{"formula": "cubic MnCoAs", "sg": "F-43m", "case": "double counting: fixed, kelvin: 600", "xc": "PBEsol+DMFT at 600 K with a fixed double counting, paramagnetic", "DMFT-calculated electronic gap of the paramagnet [eV]": 0.0, "largest long-lived local moment of the paramagnet along a single axis from dynamical mean-field theory [Bohr magnetons]": 3.3, "maximum instantaneous local moment along a single axis (DMFT) [Bohr magnetons]": 3.52}
{"formula": "wurtzite beryllium oxide", "sg": "P6₃mc", "xc": "PBEsol", "volume [Å³ per atom]": 6.9, "expt.": "volume 6.90 Å³/atom (diffraction)"}